Crystal  Symmetry  Case  Method  Computed band gap [eV]  measured
cadmium telluride  -  -  vdW-DF3-opt2  0.5  band gap = 1.51 eV (single crystal, 300 K, optical absorption)
Zn2GeSe4  I-4  -  HSEsol  2.0  -
LuAgTe2  P3m1  -  hybrid DFT (HSE06)  1.8  -
tetragonal hafnium dihydride  -  (001) in-plane biaxial strain of +0.8%  DFT-LDA  0.0  -